Simulation summary

TcAl12 (space group Im-3) was studied in r²SCAN, where its E_above_hull equals 0.0 meV atom⁻¹, its cohesion energy equals 3.97 eV per atom, its density of states at the Fermi energy equals 0.21 per eV per atom, its unenhanced Sommerfeld coefficient γ equals 6.5 mJ/(mol K²) and its ρ_calc equals 3.35 g cm⁻³.
Within r²SCAN, YbAl2Si2O8 (space group #165) is found to have an E_above_hull of 5 meV atom⁻¹, a cohesion energy of 6.38 eV per atom, a density of states at the Fermi energy of 0.14 per eV per atom, an unenhanced Sommerfeld coefficient γ of 4.4 mJ/(mol K²), a ρ_calc of 4.04 g cm⁻³ and an E_form (SOC) of -3.195 eV per atom.
AuAl alloyed with Pd at 3 of 12 Au positions was studied in r²SCAN, where its relative volume change upon formation from the pure elements equals 2.10 %, its formation energy (E_form) equals -0.519 eV/atom and its ΔE vs. competing phases equals 0.018 eV/atom.
Ca5AgAl2 (space group #140) was studied in r²SCAN, where its E_above_hull equals 44 meV atom⁻¹, its cohesion energy equals 2.76 eV per atom, its density of states at the Fermi energy equals 0.73 per eV per atom, its unenhanced Sommerfeld coefficient γ equals 13.76 mJ/(mol K²) and its ρ_calc equals 2.45 g cm⁻³.
La2MgGa6 (space group #164) was studied in r²SCAN, where its E_above_hull equals 41 meV atom⁻¹, its cohesion energy equals 3.54 eV per atom, its density of states at the Fermi energy equals 0.30 per eV per atom, its unenhanced Sommerfeld coefficient γ equals 6.30 mJ/(mol K²) and its ρ_calc equals 6.28 g cm⁻³.
Within r²SCAN, Zn2Ge3O8 (space group #212) is found to have a Cv(50 K) of 25 J/(mol K), a Cv(100 K) of 82 J/(mol K), a Cv(200 K) of 176 J/(mol K), a Cv(298 K) of 231 J/(mol K), a Cv(600 K) of 295 J/(mol K) and a Cv(1000 K) of 313 J/(mol K).
Ba2Mn(PO4)2 (space group P21/c) was studied in r2SCAN+U, where its Cv(50 K) equals 61 J/(mol K), its Cv(100 K) equals 122 J/(mol K), its Cv(200 K) equals 190 J/(mol K), its Cv(298 K) equals 230 J/(mol K), its Cv(600 K) equals 287 J/(mol K) and its Cv(1000 K) equals 309 J/(mol K).
ScVRu2 (space group #123) was studied in r²SCAN, where its E_above_hull equals 0.0 meV atom⁻¹, its cohesion energy equals 5.84 eV per atom, its density of states at the Fermi energy equals 0.29 per eV per atom, its unenhanced Sommerfeld coefficient γ equals 2.72 mJ/(mol K²) and its ρ_calc equals 8.38 g cm⁻³.
Within PBEsol+DMFT, TaMoCo3Cu (space group R3m) (remark: doubtful: the result may owe much to the strain of another method's geometry) is found to have an electronic specific heat coefficient of 41.538 mJ/(mol K²).
Within PBEsol+DMFT, TiPt2In (space group #123) is found to have an electronic specific heat coefficient of 8.648 mJ/(mol K²).
Within r²SCAN, Sc4FeSb (space group #15) is found to have an E_above_hull of 80 meV atom⁻¹, a cohesion energy of 4.30 eV per atom, a density of states at the Fermi energy of 0.56 per eV per atom, an unenhanced Sommerfeld coefficient γ of 7.86 mJ/(mol K²), a ρ_calc of 4.50 g cm⁻³ and an E_form (SOC) of -0.411 eV per atom.
L12 VIr3 (-1.5% [001] uniaxial strain) was studied in PBEsol+DMFT, where its electronic specific heat coefficient equals 5.452 mJ/(mol K²).
FeB-type YPt was studied in r²SCAN, where its E_above_hull equals 0.0 meV atom⁻¹, its cohesion energy equals 6.25 eV per atom, its density of states at the Fermi energy equals 0.57 per eV per atom, its unenhanced Sommerfeld coefficient γ equals 2.68 mJ/(mol K²), its ρ_calc equals 10.69 g cm⁻³ and its E_form (SOC) equals -1.317 eV per atom. Measurements on YPt (Pnma) find a formation enthalpy of -208 kJ/mol (powder, direct synthesis calorimetry at 1473 K).
Within PBEsol+DMFT, VPd3 (space group #166) is found to have an electronic specific heat coefficient of 73.44 mJ/(mol K²).
Within r2SCAN+rVV10, WO2F2 (space group #63) is found to have a Cv(50 K) of 17.5 J/(mol K), a Cv(100 K) of 43.5 J/(mol K), a Cv(200 K) of 76.0 J/(mol K), a Cv(298 K) of 93.0 J/(mol K), a Cv(600 K) of 113.5 J/(mol K) and a Cv(1000 K) of 120.0 J/(mol K).
LaTl2Sn (space group #123) was studied in r²SCAN, where its E_above_hull equals 2 meV atom⁻¹, its cohesion energy equals 3.33 eV per atom, its density of states at the Fermi energy equals 0.61 per eV per atom, its unenhanced Sommerfeld coefficient γ equals 5.72 mJ/(mol K²), its ρ_calc equals 9.70 g cm⁻³ and its E_form (SOC) equals -0.516 eV per atom.